FeBr₂Cl [No. 44] by r2SCAN+U+rVV10 -> largest on-site spin moment (sphere-integrated) 3.83 μB
Ba₃YTi₂O₈ [No. 2] by r2SCAN+U -> largest on-site spin moment (sphere-integrated) 0.46 μB
Sr₃CuPtO₆ [No. 15] by DFT-r2SCAN -> largest on-site spin moment (sphere-integrated) 0.63 μB
Y₃CoZn [No. 12] by DFT-r2SCAN -> largest on-site spin moment (sphere-integrated) 1.14 μB
Rb₂VSe₃ [No. 12] by r2SCAN+rVV10 -> largest on-site spin moment (sphere-integrated) 0.49 μB
Ce₃CuS₆ [No. 36] by DFT-r2SCAN -> largest on-site spin moment (sphere-integrated) 0.58 μB, mean spin splitting ⟨ΔEs⟩ of the filled bands (topmost 1 eV) 0.003 eV, mean spin-splitting energy over the first 1 eV of the unoccupied bands 0.004 eV, E(best non-AM order) − E(best AM order) 0.0 meV per magnetic atom
Hf₃CoIr₂ [No. 65] by DFT-r2SCAN -> largest on-site spin moment (sphere-integrated) 1.66 μB
iron(II) bromide (FeBr₂) [No. 12] by r2SCAN+U+rVV10 -> largest on-site spin moment (sphere-integrated) 3.64 μB [experiment: FeBr2 (CdI2-type, P-3m1): ordered moment = 4.4 μB (for Fe)]
SrCaCrNbO₆ [No. 7] by r2SCAN+U -> largest on-site spin moment (sphere-integrated) 2.38 μB, E(best non-AM order) − E(best AM order) -0.6 meV per magnetic atom
NpCo₂Ge₂ [No. 139] by DFT-r2SCAN -> largest on-site spin moment (sphere-integrated) 3.63 μB
La₂MgWO₆ [No. 2] by r2SCAN+U -> largest on-site spin moment (sphere-integrated) 0.89 μB
NpSbTe [P4/nmm] by r2SCAN+rVV10 -> largest on-site spin moment (sphere-integrated) 3.80 μB